DFT results

When CsCl-type TmAu is calculated with DFT (r2SCAN), the electrons per atom (filled shells, Tm 5d) is 2.2, the band centre from the Fermi level (filled shells, Tm 5d) is -2.88 eV, the electrons per atom (filled shells, Au 5d) is 9.5 and the band centre from the Fermi level (filled shells, Au 5d) is -5.21 eV.
We ran EAM (force field) on L12 Fe3Pt (-0.5% equibiaxial strain in (111)) and found that its volume is 11.9 Å³ per atom. Experimentally, unstrained Fe3Pt (Pm-3m) has a volume of 12.97 Å³/atom (diffraction).
When magnesium copper silver arsenide (Mg2CuAgAs2) (Pm, #6) is calculated with DFT (r2SCAN), the formation energy is -0.32 eV per atom.
We ran r2SCAN+rVV10 on Fm-3m LiF(100) grown on Fm-3m BaO(100) and found that its work of separation is 0.647 J/m², its shortest distance across is 2.02 Å and its interface dipole is 0.995 eV.